Computed values

compound; symmetry; system; functional; remark; result; measured
Sn3O4 (tritin tetraoxide); No. 14; +0.75% uniaxial strain along [001]; B3LYP; -; computed Eg 3.05 eV; Sn3O4 (P21/c): band gap = 2.61 eV (nanostructure, diffuse reflectance)
YNi3B2; No. 191; -; SevenNet-0 (machine-learned potential); -; "G_Hill 83.95 GPa; isotropic Young's modulus in the Voigt–Reuss–Hill (VRH) scheme 218.1 GPa; second-order elastic constant C11 286.1 GPa; second-order elastic constant C12 117.9 GPa; second-order elastic constant C13 140.8 GPa; second-order elastic constant C33 255.8 GPa"; -
Ca4PdAu; No. 15; -; r²SCAN; -; "reflectance at a wavelength of 450 nm 56 %; reflectance at a wavelength of 550 nm 69 %; reflectance at a wavelength of 633 nm 70 %; reflectance at a wavelength of 650 nm 71 %"; -
Ce3CoAlS7; No. 173; -; r²SCAN; -; "Al–S nearest-neighbor distance 2.22 angstrom; Co–S nearest-neighbor distance 2.47 angstrom; Ce–S nearest-neighbor distance 2.82 angstrom"; -
Mg2HfO4; C2/m; -; r2SCAN with spin–orbit coupling; -; "spin-splitting energy ΔE (VB) 0.00 meV; VB spin-splitting coefficient α 0.00 eV Å; spin splitting of the conduction band 0.00 meV; spin-splitting coefficient α for conduction electrons 0.00 eV Å"; -
YZnAsO; No. 129; Cr substitutional on Zn (Cr_Zn); r2SCAN with HSE06 band edges; further charges may be stable; "donor level (+1/0) above Ev 0.35 eV; donor level (+1/0) below Ec 1.45 eV; acceptor level (0/−1) above Ev 0.54 eV; acceptor level (0/−1) below Ec 1.25 eV"; -
HfTiN; No. 65; -; r2SCAN+DMFT at 600 K with no U on the anions; -; "conductivity spectral weight from 0 to 0.5 eV in DMFT, normalised to its band-theory value 98 %; visible light transmittance of a 10 nm metal film (DMFT) 29 %; DMFT solar absorptance of a flat surface 48 %; α(5000 nm) from DMFT 35.2 per μm; reflectivity at 5000 nm (DMFT) 89 %; paramagnetic gap from the DMFT optics calculation 0.0 eV"; -
antifluorite distrontium silicide; -; -; r²SCAN; -; "elastic tensor component C11 70.1 GPa; elastic tensor component C12 11.3 GPa; elastic tensor component C44 15.1 GPa"; -
DyPaSe4; C2/m; -; r2SCAN+rVV10 shifted to the HSE06 gap; -; "refractive index at 589 nm nearly normal to the bc plane 2.54; refractive index n along [010] at λ = 589 nm 3.07; principal refractive index at 589 nm (axis inclined 6° to c) 3.10"; -
SrTi2Pt2; No. 139; -; r²SCAN; -; "mean Sr Bader volume 18.5 Å3; mean Ti Bader volume 11.6 Å3; mean Pt Bader volume 31.4 Å3"; -
ZrSi2CGe2; No. 44; -; GGA-PBEsol; -; min. optical phonon freq. at Γ (imag. as negative) 41.68 cm⁻¹; -
Sc3HfIn; No. 11; -; r²SCAN; -; "Sc 3d PDOS at EF (states/eV/Sc atom) 0.82; Hf 5d PDOS at EF (states/eV/Hf atom) 0.87; In 5s PDOS at EF (states/eV/In atom) 0.013; In 5p PDOS at EF (states/eV/In atom) 0.24"; -
C20H22F4O6S2; No. 5; -; r2SCAN+rVV10; -; "electron effective mass along the b axis 1.7 m₀; effective electron mass in the c direction 19 m₀"; -
ordered GaAs0.5P0.5; No. 26; -; HSE06; -; computed Eg 1.77 eV; GaAs0.5P0.5 (alloy, F-43m): band gap = 2.05 eV
Mg4WRh5; No. 123; -; r²SCAN; -; "ε2^inter(0.5 eV) 85; ε2^inter(0.75 eV) 41; ε2^inter(1 eV) 26; ε2^inter(1.25 eV) 29; ε2^inter(1.5 eV) 23; ε2^inter(2 eV) 15"; -
Ti3In; No. 123; -; GGA-PBEsol; -; intrinsic resistivity at 300 K 36.2 μΩ cm; -
Ir7NiGe4; C2/m; -; r²SCAN; -; computed Eg 0.00 eV; -
CaRh2Al3; No. 63; -; r²SCAN; -; "reflectance at a wavelength of 450 nm 39 %; reflectance at a wavelength of 550 nm 54 %; reflectance at a wavelength of 633 nm 58 %; reflectance at a wavelength of 650 nm 58 %"; -
BiCrBO5; No. 15; -; r2SCAN+U; -; "mean Bi Bader volume 15.9 Å3; mean Cr Bader volume 6.9 Å3; mean B Bader volume 1.3 Å3; mean O Bader volume 11.7 Å3"; -
CaAu2Si; No. 63; (150) facet; r²SCAN; -; specific surface energy 0.78 J m-2; -
GdTa3O9; No. 12; -; HSE06; -; computed Eg 4.02 eV; -
BaGeB2Se6; No. 1; -; r²SCAN; -; "Pugh's ductility index (B/G) 1.72; longitudinal speed of sound 3.69 km s⁻¹; vt 2.11 km s⁻¹; mean acoustic wave velocity 2.34 km s⁻¹; characteristic Debye temperature Θ 244 K; glass limit of κ_lat 0.54 W m⁻¹ K⁻¹"; -
Pt2NiRu5; No. 139; on the lattice of Co2NiRu5; r²SCAN; -; min. optical phonon freq. at Γ (imag. as negative) 110.6 cm⁻¹; -
Rb3SmY2Se6; C2/m; -; r2SCAN+rVV10; 4f levels left out; "hull distance 1 meV per atom; density 4.79 g/cm^3"; -